According to SOGGA, Zn₂SiO₄ (#164) has a volume of 10.6 Å³/atom. Experimentally, Zn2SiO4 (R-3) has a volume of 12.42 Å³/atom (diffraction).

At the r2SCAN meta-GGA level, CrMgSe₂ (#123) shows a volume of 19.6 Å³/atom.

According to r2SCAN meta-GGA, Na₂Si₂O₅ (#60) has a volume of 13.4 Å³/atom. Experiment gives Na2Si2O5 (P21/c) a volume of 13.09 Å³/atom (diffraction).

According to r2SCAN meta-GGA, PdGeO₄ (#109) has a volume of 10.0 Å³/atom.